Calculated properties

Task: estimate the optB88-vdW result for CuCdAlS3 (Cm).
Answer: calculated band gap 0.8 eV

Q: What does r2SCAN+rVV10 give for orthorhombic C16H12N2O8Zn (No. 43)?
A: The calculated band gap is 3.0 eV.

Task: estimate the HSE result for ε1-Cu3Ge (Pmmn) (+1.5% biaxial strain in the (001) plane).
Answer: calculated band gap 0.0 eV

Q: What does HSE give for monoclinic Ac2CdN2Br2 (No. 12)?
A: The calculated band gap is 3.5 eV.

Q: What does LAK give for tetragonal AlB4N5 (No. 119)?
A: The calculated band gap is 4.4 eV.

Task: estimate the HSE result for cubic Cs4PbU3O12 (No. 229).
Answer: calculated band gap 3.7 eV

Task: estimate the DD-r2SCANH result for rhombohedral indium(III) oxide (No. 148) (under +1.5% shear between [11-20] and [1-100]).
Answer: calculated band gap 3.7 eV
In experiments on unstrained In2O3 (Ia-3), the optical gap is 3.7 eV (roughly, the onset of strong absorption, above a weak onset, at an unstated temperature).

Task: estimate the HSE result for orthorhombic Ta3S2 (No. 39).
Answer: calculated band gap 0.0 eV